DFT results

r2SCAN+rVV10 gives Ta₂O₃(SeO₄)₂ (space group R3̄m) a mean Bader basin volume (Ta) of 9.0 Å³, a mean Bader basin volume (Se) of 7.7 Å³ and a mean Bader basin volume (O) of 15.9 Å³.
r2SCAN meta-GGA predicts that a neutral Ba vacancy in BaIn(BO3)F2 (space group P63/m) (Ba-rich) has a unrelaxed formation energy of 13.24 eV and a change of net moment of 2 μB.
r2SCAN meta-GGA gives C₇H₄CdN₄O₃ (space group P2₁/c) a r2SCAN gap without the coupling of 3.73 eV.
r2SCAN+SOC predicts that Rh₇Ga (space group Fm3̄m) has a density of states within about 0.4 eV of the Fermi level of 0.989 states/eV per atom.
r2SCAN+U gives MnPtIrO₆ (space group P3̄1c) a sizes of spin moments (with spin-orbit coupling, Mn) of 3.94 μB, a sizes of spin moments (with spin-orbit coupling, Ir) of 0.77 μB, a sizes of spin moments (with spin-orbit coupling, O) of 0.16 μB and a net spin moment (with spin-orbit coupling) of 2.20 μB per formula unit.
r2SCAN meta-GGA predicts that Nb₂O₅ (space group C2/c) has a volume of 14.0 Å³/atom. When Nb2O5 (I4/mmm) is measured, the volume is 14.29 Å³/atom (diffraction).
r2SCAN meta-GGA gives v(F)⁰ in NH₄BPO₄F (space group P2₁3) (F-rich) a unrelaxed formation energy of 6.46 eV and a change of net moment of 1 μB.
r2SCAN meta-GGA predicts that ordered Mg₀.₂Cd₀.₄Hg₀.₄S (space group R3m) has a lowest optical phonon at the zone centre (negative if imaginary) of 19.41 cm⁻¹.
r2SCAN with HSE06 band edges gives Oᵢ in K2NiF4-type Ca₂GeO₄ (in the growth that favours it most) (remark: further charges may be stable) a formation energy with Fermi level at valence band top (charge +2) of 1.71 eV, a formation energy with Fermi level at valence band top (charge +1) of 1.43 eV, a formation energy with Fermi level at valence band top (charge 0) of 2.24 eV, a formation energy with Fermi level at valence band top (charge -1) of 5.06 eV and a formation energy with Fermi level at valence band top (charge -2) of 7.73 eV.
r2SCAN + spin-orbit coupling predicts that SrPtS3 (space group Pnma) has a valence spin splitting of 0.00 meV, a valence spin splitting coefficient α of 0.00 eV Å, a conduction spin splitting of 0.00 meV and a conduction spin splitting coefficient α of 0.00 eV Å.
r2SCAN with HSE06 band edges gives Tl on Pb's site in PbTiO3 (space group C2/c) (in the growth that favours it most) a formation energy with Fermi level in mid gap of 0.04 eV.
r2SCAN meta-GGA predicts that Sr₂Rh₄SnBi₃ (space group P4̄m2) has a field gradient Vzz (Sr) of -0.83 ×10²¹ V/m², a field gradient's asymmetry (Sr) of 0.26, a quadrupole coupling size (Sr) of 6.14 MHz, a highest NQR line (Sr) of 1.02 MHz, a field gradient Vzz (Sn) of -13.3 ×10²¹ V/m² and a field gradient's asymmetry (Sn) of 0.00.